Computed values

HfPt2Au (P4/mmm); GGA-PBEsol (remark: without LO-TO splitting); ω_max(Γ) 162 cm⁻¹
Rb2K2BeAs2 (R-3m); r2SCAN+rVV10 (remark: without LO-TO splitting); ω_max(Γ) 797 cm⁻¹
tin(IV) sulfide (SnS2) (Ibam); r2SCAN+D3(BJ) (remark: without LO-TO splitting); ω_max(Γ) 402 cm⁻¹ [lab value: SnS2 (P-3m1): highest zone-centre phonon = 339 cm⁻¹ (single crystal, room-temperature far-infrared reflectivity)]
Ta2HfAsP2 (Amm2); GGA-PBEsol (remark: without LO-TO splitting); ω_max(Γ) 357 cm⁻¹
ZrNbSn (I4/mmm), +3% biaxial strain in the (110) plane, other dimensions held; GGA-PBEsol (remark: without LO-TO splitting); ω_max(Γ) 225 cm⁻¹
potassium dichloroiodate(I) (KICl2) (P6_3/mmc); r²SCAN (remark: without LO-TO splitting); ω_max(Γ) 281 cm⁻¹
Mg2TaAlB8 (P6/mmm); SevenNet-l3i5 (machine-learned potential) (remark: without LO-TO splitting); ω_max(Γ) 849 cm⁻¹
CaIn2TiO6 (R3); r²SCAN (remark: without LO-TO splitting); ω_max(Γ) 644 cm⁻¹
LiHfIrGe (F-43m); LDA (remark: without LO-TO splitting); ω_max(Γ) 411 cm⁻¹
HfTi2Te6 (P-31m); r2SCAN+D3(BJ) (remark: without LO-TO splitting); ω_max(Γ) 251 cm⁻¹
HfIrSn (F-43m); optB88-vdW (remark: without LO-TO splitting); ω_max(Γ) 152 cm⁻¹
RbSrH2F (P4/mmm), at the lattice parameters of RbCaH2F; WC (remark: without LO-TO splitting); ω_max(Γ) 1475 cm⁻¹
PtSn (P6_3/mmc), at the lattice parameters of TiSn; rVV10 (remark: without LO-TO splitting); ω_max(Γ) 138 cm⁻¹
distrontium copper trioxide (Sr2CuO3) (Immm), ε_biax = -1.2% in the (001) plane; HSE12 (remark: without LO-TO splitting); ω_max(Γ) 560 cm⁻¹
CaNi2InZn2 (P-3m1); LDA (remark: without LO-TO splitting); ω_max(Γ) 222 cm⁻¹
Ni5Sb (Cmmm); PET-OMat-S (machine-learned potential) (remark: without LO-TO splitting); ω_max(Γ) 260 cm⁻¹
TiAgCu4 (F-43m); EAM (force field) (remark: without LO-TO splitting); ω_max(Γ) 357 cm⁻¹
SrSiO3 (P212121); SevenNet-0+D3(BJ) (machine-learned potential) (remark: without LO-TO splitting); ω_max(Γ) 1017 cm⁻¹
SrPbLaTaO6 (Cm); GGA-PBEsol (remark: without LO-TO splitting); ω_max(Γ) 759 cm⁻¹
ZnAl2O4 spinel (Fd-3m); HSE06 (remark: without LO-TO splitting); ω_max(Γ) 785 cm⁻¹ [lab value: highest zone-centre phonon = 758 cm⁻¹ (single crystal, Raman)]
Au2B2Se3S (C2); r²SCAN (remark: has imaginary modes; without LO-TO splitting); ω_max(Γ) 589 cm⁻¹
RbKHgSb (F-43m); PET-OMAD-S (machine-learned potential) (remark: without LO-TO splitting); ω_max(Γ) 121 cm⁻¹
Ti2W3 (R-3m), ε_biax = +1% in the (0001) plane; EAM (force field) (remark: without LO-TO splitting); ω_max(Γ) 284 cm⁻¹
K2CaSn2S4 (C2/m), ε_biax = +2.4% in the (100) plane; r²SCAN (remark: without LO-TO splitting); ω_max(Γ) 316 cm⁻¹
spinel MnCr2S4 (Fd-3m); r²SCAN (remark: without LO-TO splitting); ω_max(Γ) 372 cm⁻¹
Ta2VNi (P4/mmm); MACE-MPA-0 (machine-learned potential) (remark: without LO-TO splitting); ω_max(Γ) 200 cm⁻¹
Ag3Bi3ZrSe8 (R-3m); r2SCAN+rVV10 (remark: has imaginary modes; without LO-TO splitting); ω_max(Γ) 185 cm⁻¹
TaNbNiAl5 (Pmm2); MACE-MPA-0 (machine-learned potential) (remark: without LO-TO splitting); ω_max(Γ) 381 cm⁻¹
CaLaCrTaO6 (Pc); r2SCAN+U (remark: without LO-TO splitting); ω_max(Γ) 761 cm⁻¹
ZnNiSnO4 (Imma); r2SCAN+U (remark: without LO-TO splitting); ω_max(Γ) 655 cm⁻¹
TiZrSn2P2 (P4mm); PET-MAD-S 1.6 (machine-learned potential) (remark: without LO-TO splitting); ω_max(Γ) 299 cm⁻¹
antiperovskite Sc3InN; PET-OMat-S (machine-learned potential) (remark: without LO-TO splitting); ω_max(Γ) 465 cm⁻¹